Reported measurements

| composition | conventional cell volume [Å³], measured |
|---|---|
| TaZn2 (MgZn2 type (C14), P63/mmc, Z = 4) | 183 |
| HfGe2 (Cmcm, 12 atoms per cell, diffraction) | 216 |
| ScMn6Ge6 (P6/mmm, 13 atoms per cell, 300 K, neutron powder diffraction) | 186 |
| FeO (rock-salt, cubic, Fm-3m, 8 atoms per cell, 300 K, stoichiometric FeO) | 81 |
| MnSb2S4 (Pnma, 28 atoms per cell, diffraction) | 629 |
| Y2O2Bi (I4/mmm, 10 atoms per cell, powder) | 199 |
| MnS (rock salt, Fm-3m, 8 atoms per cell, 130 K) | 141 |
| PbIF (P4/nmm, 6 atoms per cell) | 157 |
| Cd3Al2Ge3O12 (garnet, Ia-3d, 160 atoms per cell, X-ray diffraction) | 1760 |
| Cs2NaAlF6 (cubic elpasolite, Fm-3m, Z = 4, high-pressure form) | 642 |
| LaB6 (CaB6 type (D21), Pm-3m, 7 atoms per cell) | 72 |
| K2B10H6O19 (P-1, Z = 2, 100 K, diffraction) | 772 |
| Sn (beta, tetragonal, I41/amd, 4 atoms per cell) | 108 |
| Ti3Pt (Pm-3n, 8 atoms per cell, diffraction) | 127 |
| LiH (rock-salt, Fm-3m, 8 atoms per cell, 673 K, natural lithium, x-ray diffraction) | 72 |
| KCuF3 (tetragonal distorted perovskite, I4/mcm, Z = 4, X-ray diffraction) | 269 |